Formula & Symmetry & System & Functional & Average volume per atom [Å3/atom] & lab value \\
\hline
A15 V3Sn & - & -1.2% uniaxial strain along [111] & r²SCAN+SOC & 15 & unstrained V3Sn (Pm-3n): volume = 15.39 Å³/atom (diffraction) \\
Cs2RuCl5Br & I4mm & -0.75% uniaxial strain along [100] & r2SCAN & 31 & - \\
CaMg3Au4 & No. 123 & - & r2SCAN & 19 & - \\
Ti2CuB2 & Cmmm & - & r2SCAN & 11 & - \\
BiSeI (bismuth selenide iodide) & No. 186 & - & rVV10 & 35 & BiSeI (Pnma): volume = 32.34 Å³/atom (293 K, diffraction) \\
LaHO2 & No. 11 & - & r2SCAN & 13 & - \\
AuSn3Se2 & No. 139 & - & r²SCAN+rVV10 & 25 & - \\
SrCaCu2O4 & No. 139 & - & r²SCAN+U & 12 & - \\
Rh5Ni & No. 123 & - & PBEsol & 13 & - \\
perovskite lanthanum lutetium oxide & - & - & PET-OMAD-S+D3(BJ) (machine-learned potential) & 14 & - \\
PbBi6O12 & No. 2 & - & r2SCAN & 16 & - \\
HfMnSi & Pnma & - & r2SCAN & 16 & - \\